Calculated properties

1. La2Cu4Ga3Si (P-4m2): r²SCAN formation energy per atom -0.48 eV per atom
2. cubic diamond (carbon), (P_{C} + Cᵢ) complex: r²SCAN (remark: P_C–C_i(+1) is lower with its parts further apart) E(+2/+1) - E_VBM -0.42 eV
3. CaCuAuP (P4/nmm): r²SCAN shear elastic modulus 27.7 GPa, Young's modulus 74.3 GPa, Poisson ratio (ν) 0.34, crystal density 7.34 g/cm³, inverse volume compressibility 74.0 GPa, universal elastic anisotropy index 2.5
4. In₂Ga₂Te₅Se (Cm): rVV10 lowest Γ-point phonon frequency excluding acoustic modes (imaginary reported as negative) 21.91 cm^-1
5. ZnNd₂BaO₅ (I4/mcm): r²SCAN average volume per atom 14.7 Å^3/atom [experiment: volume 14.72 Å³/atom (diffraction)]
6. In₄SiO₈ (C2/m), under 8 GPa: GGA-PBEsol conduction-band effective mass 0.22 mₑ
7. HoDy₂Na₃S₆ (C2/m): r²SCAN (remark: 4f levels left out) ΔE_hull 0.0 meV/atom, crystal density 4.62 g/cm³
8. Sr₆SbP₃ (P2₁/m): HSE06 with spin–orbit coupling Seebeck coefficient α (undoped, direction of maximum σ, T = 900 K) 365 μV/K, thermoelectric power of the undoped crystal along its second-best conducting axis at 900 K -812 μV/K, thermopower S at 900 K (undoped, direction of third-highest electrical conductivity) -828 μV/K
9. distorted infinite-layer FeCaO₂: r2SCAN+U and HSE06 centre of the most intense infrared absorption band 328 cm^-1, band strength A of the most intense IR absorption 1351 km/mol, total integrated IR intensity 2721 km/mol, highest longitudinal-optic (LO) polar mode frequency 666 cm^-1
10. InCa₃O (Pm3̄m): GGA-PBEsol lowest Γ-point phonon frequency excluding acoustic modes (imaginary reported as negative) 115.9 cm^-1
11. VInCaF₆ (P312), uniaxial strain ε = -1.5% along [0001]: r2SCAN+rVV10 average volume per atom 17.1 Å^3/atom
12. Au₂Ag₅Pd₂ (P1̄): r²SCAN C_abs/V of a small sphere in water (400–700 nm) 27 μm²/μm³, C_abs/V of a small sphere in water (700–1350 nm) 4.7 μm²/μm³
13. TaWMo2 (Imm2): r²SCAN shortest Mo–Mo bond length 2.74 Å, nearest-neighbour W–Mo distance 2.74 Å, nearest-neighbour Ta–Mo distance 2.76 Å
14. PdCu₂Rb₃F₉ (C2): r2SCAN+U number of electrons in occupied 2p states per F atom 5.7, F 2p-band center vs. VBM (occupied states) -3.52 eV
15. LuNiO3 (P21/c): HSE calculated smallest direct gap 2.09 eV, crystal density 9.10 g/cm³, formation energy with respect to competing phases 58 meV/atom
16. AmCm3Zr4O14 (R-3m): r²SCAN nearest-neighbour Zr–O distance 2.09 Å, nearest-neighbour Am–O distance 2.30 Å, d_NN(Cm–O) 2.31 Å